First-principles data

Ca3Cr2O7 (space group I4/mmm) by r2SCAN+U -> magnetization M 0.0 Bohr magnetons per atom
SrCaAg2As2 (space group P-3m1) by r2SCAN meta-GGA -> root-mean-square displacement of Sr along one axis at 298 K 0.104 Å, root-mean-square displacement of Ca along one axis at 298 K 0.113 Å, root-mean-square displacement of Ag along one axis at 298 K 0.121 Å, root-mean-square displacement of As along one axis at 298 K 0.107 Å
Dy3CuSiS7 (space group P63), at 600 K by r2SCAN meta-GGA -> frequency ω at which the normalized cumulative κ_L reaches 50% 39 1/cm, frequency ω at which the normalized cumulative κ_L reaches 90% 99 1/cm
Ti3AlC(100)/InAs(110) interface by r2SCAN+rVV10 with HSE06 band edges (remark: this method failed a lab check: a barrier's change between two metals on one substrate) -> n-type Schottky barrier -0.23 eV, p-type Schottky barrier 0.52 eV
PdAu2Ge4 (space group P2/m) by r2SCAN meta-GGA -> volume-normalized absorption cross section of a small nanosphere in water (400–700 nm) 15 μm²/μm³, volume-normalized absorption cross section of a small nanosphere in water (700–1350 nm) 4.1 μm²/μm³
Ag2AlTe3 (space group Cc) by r2SCAN+rVV10 -> elastic constant C46 -1.7 GPa
CsPr(SO4)2 (space group Pnna) by r2SCAN meta-GGA -> elastic constant C44 15.6 GPa, elastic constant C55 29.8 GPa, elastic constant C66 15.3 GPa
Ag2Cu2TiTe4 (space group I-42m), +0.75% biaxial strain in the (001) plane by HSE06 hybrid DFT -> calculated lowest direct bandgap 1.792 eV, E_strained − E_unstrained 0.521 meV/atom, half-trace of the in-plane stress tensor (compression negative) 0.409 GPa
CuPtPS2 (space group Cmc21), hole-type charge carriers by HSE06+SOC -> S (300 K, doping 1e+18 cm⁻³) 411 uV/K, S (300 K, doping 1e+19 cm⁻³) 219 uV/K, S (300 K, doping 1e+20 cm⁻³) 68 uV/K, S (300 K, doping 1e+21 cm⁻³) 16 uV/K
C21H15F2NO (space group P21) by r2SCAN+rVV10 -> average net Bader charge per C atom 0.14 e, average net Bader charge per H atom 0.06 e, average net Bader charge per O atom -1.17 e, average net Bader charge per N atom -1.27 e, average net Bader charge per F atom -0.68 e
Ba2HfTiO6 (space group Fm-3m) by r2SCAN meta-GGA -> VB1–VB2 splitting 0.00 eV
Pb6WO6(BO3)2 (space group Cmcm) by HSE06 hybrid DFT -> calculated smallest direct band-gap energy E_g,dir 3.23 eV, calculated band gap in the presence of spin-orbit coupling 3.09 eV, calculated min. direct gap (incl. SOC) 3.09 eV
C6H16N6NiS2 (space group P-1) by r2SCAN+rVV10 -> V/N 9 Å³/atom; vs measured: volume 9.62 Å³/atom (180 K, diffraction)
ordered Fe3Ge0.5Si0.5 (space group P4/mmm) by r2SCAN meta-GGA -> root-mean-square displacement of Fe along one axis at 298 K 0.070 Å, root-mean-square displacement of Ge along one axis at 298 K 0.069 Å, root-mean-square displacement of Si along one axis at 298 K 0.072 Å
CdTe, As_Te-Cl_Te complex by HSE06 hybrid DFT (remark: shallow levels aren't counted) -> most negative thermodynamically stable charge state 0 e
Sr4AgIn3 (space group P4/mmm) by r2SCAN meta-GGA -> 450 nm reflectance 56 %, 550 nm reflectance 59 %, 633 nm reflectance 63 %, 650 nm reflectance 66 %
ordered MgTe0.5Se0.5 (space group I-42d) by r2SCAN+rVV10 (remark: without LO-TO splitting) -> highest phonon wavenumber at q = 0 (without LO–TO splitting) 308 1/cm
GdBi2O4Cl (space group P4/mmm), -3% biaxial strain in the (001) plane, other dimensions held by DFT (PBEsol) -> lowest zone-center optical phonon frequency (negative if imaginary) 62.55 1/cm
Ca3Pd4Sn4 (space group Immm) by r2SCAN meta-GGA -> calculated electronic band gap 0.0 eV
HgTe (space group Pnma) by r2SCAN+rVV10 -> shear modulus 9.1 GPa, Young's modulus 24.0 GPa, Poisson coefficient 0.32, calculated density 8.27 g/cm3, K 20.2 GPa, universal anisotropy index A^U 2.1; vs measured: HgTe (4-coordinated): bulk modulus 42.3 GPa; HgTe (F-43m): shear modulus 14.7 GPa, Young's modulus 39.4 GPa (290 K, Hill average from single-crystal stiffnesses), Poisson's ratio 0.344 (isotropic average of measured elastic constants), density 8.17 g/cm³
CeCuOTe (space group P21/m) by r2SCAN meta-GGA -> calculated smallest direct band-gap energy E_g,dir 0.42 eV, calculated band gap in the presence of spin-orbit coupling 0.39 eV
MgZn7Se8 (space group F-43m), Se vacancy, site 16e at 0.63 0.63 0.63, in the growth that favours it most by r2SCAN with HSE06 band edges (remark: further charges may be stable) -> defect formation energy ΔH_D,q (q = +2, E_F = E_V) -0.76 eV, defect formation energy ΔH_D,q (q = +1, E_F = E_V) 1.21 eV, defect formation energy ΔH_D,q (q = 0, E_F = E_V) 2.33 eV
Ca2Au3 (space group P4/mbm) by r2SCAN meta-GGA -> lightness in the CIE L*a*b* color space 81, a* coordinate in CIELAB color space 3, CIELAB b* (+ yellow, − blue) 3, C* (CIELAB color) 4
Ag2SnSb (space group P21/m), Sn_Ag (q = 0) center (site 2 of 2), 32-atom cell by r2SCAN+SOC -> N(E) within ~0.4 eV of E_F 0.365 states/eV per atom
SrGa2Te4 (space group Cccm), negative charge carriers (e⁻) by HSE06+SOC -> S (900 K, doping 1e+18 cm⁻³) -434 uV/K, S (900 K, doping 1e+19 cm⁻³) -258 uV/K, S (900 K, doping 1e+20 cm⁻³) -98 uV/K
ScSbSe3 (space group P21/m), -1% uniaxial strain along [100] by rVV10 -> V/N 27 Å³/atom
TiIr4Zn2Ga (space group P4/mmm) by r2SCAN meta-GGA -> V/N 14 Å³/atom
Sc2Tc2O7 (space group Fd-3m) by r2SCAN meta-GGA -> maximum local magnetic moment 1.66 μ_B, μ_0M_s 0.00 T, energetic preference for ferromagnetism over the lowest-lying alternative ordering -47 meV per magnetic atom
berthierite (FeSb2S4) by AM05 -> spin magnetic moment of Fe 0.00 μ_B
Sn4As3P (space group P4/mmm) by r2SCAN meta-GGA -> interband imaginary permittivity ε″ at 0.5 eV 3.1, interband imaginary permittivity ε″ at 0.75 eV 1.2, interband imaginary permittivity ε″ at 1 eV 1.0, interband imaginary permittivity ε″ at 1.25 eV 3.4, interband imaginary permittivity ε″ at 1.5 eV 17, interband imaginary permittivity ε″ at 2 eV 52
CaAl2Si2-type BaMg2As2 by r2SCAN+rVV10 shifted to the HSE06 gap -> calculated offset of the absorption onset above the band gap 0.57 eV, direct absorption edge (α = 10 μm⁻¹) 2.32 eV, direct absorption coefficient at 589 nm 0.00 per μm, ideal PCE at 0.5 μm absorber thickness (direct transitions only) 12.5 %
AgNb3O8 (space group C2/c) by HSE06 hybrid DFT -> lowest zone-center optical phonon frequency (negative if imaginary) 57.83 1/cm